Simulation summary

We ran HSE06 on CoSi2/Si(001) contact with a half-occupied Co interface layer and B dopant atoms on interfacial Si sites (1.69×10¹⁴ per cm²) (remark: another sort of site lies lower; the contact is strongly strained; an idealized interface; the same calculation in r2SCAN failed its lab check) and found that its site energy w.r.t. the main interface site (substitutional, bulk-like Si) is 0.38 eV, its site energy when replacing a host atom in the third silicon atomic layer, with the main interface site taken as zero is 0.15 eV, its substitutional impurity energy in the second atomic plane of silicon, referenced to the principal interface site is 0.00 eV and its energy change on moving the impurity from the main interface site to the Si site in the bulk of CoSi2 is 1.13 eV. When F_Se in Mo2SeS3 (P3m1, #156) is calculated with DD-RSH-CAM (remark: further charges may be stable), the donor level (0/+) above E_v is 0.55 eV and the donor level (0/+) below E_c is 0.65 eV. We ran r2SCAN+rVV10 and r2SCAN on BiCu2AlSe4 (I-42m, #121) and found that its 11 component of the elastic stiffness tensor in Voigt notation is 83.1 GPa, its 12 component of the elastic stiffness tensor in Voigt notation is 64.3 GPa, its 13 component of the elastic stiffness tensor in Voigt notation is 55.1 GPa, its 33 component of the elastic stiffness tensor in Voigt notation is 73.1 GPa, its 44 component of the elastic stiffness tensor in Voigt notation is 3.0 GPa and its 66 component of the elastic stiffness tensor in Voigt notation is 5.6 GPa. When Nd2AuP3 (Pnma, #62) is calculated with r2SCAN, the unscreened free-electron (Drude) plasma energy is 1.39 eV, the lowest unscreened intraband plasma energy over electric-field directions is 0.98 eV, the lowest plasmon frequency is 16.21 eV, the absorptance averaged over the solar spectrum in the opaque limit is 55 %, the T_lum (film thickness 10 nm) is 26 % and the bandwidth of hyperbolic dispersion is 0.00 eV. When Fm-3m LaP(100) on F-43m TiCoSb(100) is calculated with r2SCAN+rVV10, the work of separation is 2.54 J m⁻², the minimum interfacial distance is 2.32 Å and the dipole-induced potential shift at the interface is -0.60 eV. We ran r2SCAN on CrRu (Cmmm, #65) and found that its 44 component of the elastic stiffness tensor in Voigt notation is 150 GPa, its 55 component of the elastic stiffness tensor in Voigt notation is 116 GPa and its 66 component of the elastic stiffness tensor in Voigt notation is 101 GPa. When Ca3Mg3In2Ga (P-62m, #189) is calculated with r2SCAN, the density ρ is 3.45 g/cm^3. When SiO2(001) [I-42d] on β-CdUO4(010) is calculated with r2SCAN+rVV10, the minimum interfacial distance is 1.63 Å. We ran r2SCAN on Li2BrCl (P3m1, #156) and found that its valence-band hole effective mass within the ab plane is 1.6 m₀ and its m*_h,∥c is 33 m₀. We ran r2SCAN shifted to the HSE06 gap+SOC on Rb2PbSnBr6 (P21/c) and found that its computed absorption edge offset above E_g is 0.19 eV, its E_onset (direct absorption, α = 10/μm) is 2.68 eV, its direct contribution to the absorption coefficient at 589 nm is 3.6 per μm and its theoretical maximum power conversion efficiency of a 0.5 μm thick solar cell from direct absorption is 25.8 %. When CoNiPd4Si3 (Amm2, #38) (double counting: fixed, bands: pbesol, kelvin: 600) is calculated with PBEsol+DMFT at 600 K with a fixed double counting, the relative DMFT spectral weight of the magnetic ions at the poorer gap edge (taken as 0 for no gap or a gap set by a wide band) is 0.00 %. When Hf3TiWC4 (Cm, #8) is calculated with r2SCAN, the formation energy per atom is -0.78 eV atom⁻¹. When TaCoCuAl (Pmm2, #25) is calculated with PET-OMat-S (machine-learned potential), the lowest zone-center optical phonon frequency (negative if imaginary) is 86.42 cm-1. We ran r2SCAN on Pd9Cu2Sb (P4/mmm, #123) and found that its real permittivity ε′ at 633 nm is -11 and its imaginary part of the dielectric constant at a wavelength of 633 nm is 19. When ThAgPO (P4/nmm, #129) is calculated with r2SCAN, the valence-band separation E_v1 − E_v2 is 0.00 eV. We ran r2SCAN on Y2GaSi3 (Imm2, #44) and found that its real permittivity ε′ at 633 nm is -2.2 and its imaginary part of the dielectric constant at a wavelength of 633 nm is 21. As measured, ZnAl2O4 (Fd-3m) has a volume of 9.44 Å³/atom (diffraction). We ran r2SCAN0 on ZnAl2O4 (R-3, #148) and found that its mean atomic volume is 11.9 Å3/atom. We ran r2SCAN+rVV10 on KLaS2 (R-3m, #166) (at 600 K) and found that its size of cubic forces relative to harmonic forces in per cent for classical thermal motion is 29, its percent of heat-carrying phonon scattering due to four-phonon processes is 14 and its coherence contribution to lattice thermal conductivity in percent is 5. We ran HSE06 on a film with its surfaces parallel to the (100) planes of W3Al8 (about 13 Å thick ({320} on the underlying tetragonal axes), with Cu for the outermost Al) and found that its density of states N(E) averaged over approximately E_F ± 0.2 eV is 0.142 states/eV per atom. When YIrAsO (P4/nmm, #129) is calculated with r2SCAN, the ħω_p is 3.57 eV, the √⟨v_F²⟩ is 5.68 ×10⁵ m/s, the ρλ is 22.2 ×10⁻¹⁶ Ω m², the lowest plasma frequency ω_p is 0.77 eV, the maximum plasma frequency is 4.34 eV and the ρλ along the most favorable axis is 15.1 ×10⁻¹⁶ Ω m². We ran PBEsol on SrZnSi2O6 (R-3, #148) (remark: without LO-TO splitting) and found that its ω_max(Γ) is 767 cm-1. We ran HSE06 on a terbium-on-copper substitution in stannite Cu2ZnSiTe4 (remark: further charges may be stable) and found that its E_ZPL (electron capture, initial charge +1) is 0.60 eV, its lattice reorganization energy λ (e⁻ capture, initial q = +1) is 0.37 eV, its avg. phonon energy (e⁻ capture at q = +1) is 16 meV, its lower bound to the Huang-Rhys S factor for electron capture at a centre in charge state +1 is 24.0 and its classical nonradiative multiphonon (NMP) barrier for electron capture in charge state +1 is 0.04 eV. We ran r2SCAN on a TiW(011) slab (Pmmn, #59) (terminated by TiW over TiW) and found that its scalar surface stress ½ Tr f (positive if tensile) is 2.8 N/m. When double perovskite Sr2CoTeO6 is calculated with r2SCAN+U, without spin-orbit coupling, over all directions, the conduction-band effective mass is 0.44 m₀.